Computed values

LiCaIr in Pnma, No. 62 was studied in r2SCAN, where its formation energy equals -0.1 eV/atom.
Within HSE06, Cd3Te2Cl2 in I213, No. 199 is found to have a computed band gap of 2.5 eV.
Pb2BrF3 in P-3m1, No. 164 was studied in PBE, where its density equals 7.63 g/cm³, its energy above competing phases equals 58 meV/atom and its cohesive energy equals 3.75 eV/atom.
Neutral interstitial Mo in MoSSe in P-3m1, No. 164 (24-atom cell, from the pure elements) was studied in LDA (remark: doubtful: it includes the strain energy of another functional's geometry), where its formation energy equals 1.3 eV.
Neutral interstitial Si in TaSi4C5 in P3m1, No. 156 (40-atom cell) was studied in PBE, where its density of states within about 0.4 eV of the Fermi level equals 0.199 states/eV per atom.
As measured, RbO3Cl (R3m) has a volume of 17.51 Å³/atom (diffraction). Within SevenNet-0 (machine-learned potential), RbO3Cl in R3m, No. 160 is found to have a volume of 20 Å³/atom.
Measurements on unstrained WC (P-6m2) find a resistivity of 19.2 μΩ cm (printed as conductivity). Measurements on unstrained WC (WC type, P-6m2) find a resistivity of 19.2 μΩ cm. Within PBEsol, hexagonal WC in P-6m2 (+3% biaxial strain in the (0001) plane) is found to have a lowest optical phonon at the zone centre (negative if imaginary) of 553.2 cm⁻¹, a resistivity from phonons at 300 K (in the basal plane) of 11.72 μΩ cm, a resistivity from phonons at 300 K (along c) of 18.75 μΩ cm, an electron-phonon coupling constant λ of 0.172 and an electrons' mean free path at 300 K of 19.36 nm.
Within MACE-MPA-0 (machine-learned potential), WMoN in I41md, No. 109 is found to have a formation energy of -0.2 eV/atom.
Within r2SCAN+rVV10, NbO2Cl in P21/m, No. 11 is found to have a barrier to sliding of 3.47 meV/Å² and a barrier to sliding, at the harder gap if there are two of 3.47 meV/Å².
Within LDA, GeSi4C5 in I-4, No. 82 is found to have a depth of absorption at 30.4 nm by TDDFT of 48.8 nm, a depth of absorption at 58.4 nm by TDDFT of 12.2 nm, a reflectance at 30.4 nm by TDDFT of 0.66 % and a reflectance at 58.4 nm by TDDFT of 32.0 %.
The (331) surface plane of Ba2PdAu in Fm-3m, No. 225 was studied in r2SCAN, where its surface energy equals 0.5 J/m2.
When unstrained GaSb (F-43m) is measured, the transverse speed of sound is 2.52 km/s and the Debye temperature is 269 K. Within PBEsol, GaSb (+1% biaxial strain in the (110) plane) is found to have a transverse speed of sound in a polycrystal of 2.345 km/s and an elastic Debye temperature of 252.2 K.